Calculated properties

SOGGA predicts that Al2GaBN4 (I-4, no. 82) (ε_biax = -3% in the (001) plane) has a volume of 9.0 Å³ per atom. HSE06 gives MgO3 (Aea2, no. 41) a volume of 9.4 Å³ per atom. r2SCAN predicts that YMn6In6 (Imm2) has a volume of 19.6 Å³ per atom. r2SCAN predicts that Pd2Pt9Au (P4/mmm) has a volume of 15.4 Å³ per atom. SevenNet-l3i5 (machine-learned potential) predicts that CuIn2O4 (I4/mmm, no. 139) has a volume of 11.9 Å³ per atom. Experimentally, it has a volume of 13.51 Å³/atom (diffraction). PBEsol predicts that Ag2CdTiSe2Te2 (Fmm2) has a volume of 28.3 Å³ per atom. r2SCAN predicts that NbGaO4 (Pnc2, no. 30) has a volume of 10.7 Å³ per atom. Experimentally, NbGaO4 (C2) has a volume of 12.59 Å³/atom (diffraction). r2SCAN gives ZnAg2F4 (Pbam, no. 55) a volume of 13.1 Å³ per atom. PET-MAD-S 1.6 (machine-learned potential) predicts that HgPb2SeTe2 (Imm2, no. 44) has a volume of 31.2 Å³ per atom. r2SCAN+D3(BJ) gives zinc-blende BeS (F-43m, no. 216) (ε_biax = +1% in the (111) plane) a volume of 14.5 Å³ per atom. HSE06 gives monoclinic Mo3Sm2O12 a volume of 14.2 Å³ per atom. MACE-MPA-0 (machine-learned potential) predicts that Cu2BiLaO2Te2 (P4mm, no. 99) has a volume of 20.3 Å³ per atom. r2SCAN+rVV10 gives In2MgTe4 (I-4, no. 82) a volume of 35.2 Å³ per atom. MACE-MPA-0 (machine-learned potential) predicts that Al5NiRu4 (P4/mmm, no. 123) has a volume of 13.3 Å³ per atom. r2SCAN gives Ni3PdTi3P4 (Pm, no. 6) a volume of 13.6 Å³ per atom. r2SCAN gives AlGaOs3Ge3 (P-4, no. 81) a volume of 15.0 Å³ per atom. revTPSS predicts that GeSi3 (P-4m2, no. 115) (at 1.5 GPa) has a volume of 20.0 Å³ per atom. rVV10 gives MoS2 (C2/m, no. 12) a volume of 18.6 Å³ per atom. When MoS2 (R3m) is measured, the volume is 17.68 Å³/atom (diffraction). PET-OMat-S (machine-learned potential) predicts that beta-MoGe2 has a volume of 15.4 Å³ per atom. When MoGe2 (Pnma) is measured, the volume is 15.65 Å³/atom (diffraction). r2SCAN gives GdPaRu2 (P4/mmm) a volume of 20.4 Å³ per atom. PET-OMat-S (machine-learned potential) predicts that SrSbBiO6 (P312, no. 149) (ε_[11-20] = +1.5%, uniaxial) has a volume of 16.0 Å³ per atom. r2SCAN gives SnAu8 (Immm, no. 71) a volume of 18.1 Å³ per atom. r2SCAN predicts that Al4Pt3Rh (R3, no. 146) has a volume of 14.3 Å³ per atom. HSEsol predicts that PtMo3Nb4 (Pmmm, no. 47) has a volume of 16.2 Å³ per atom.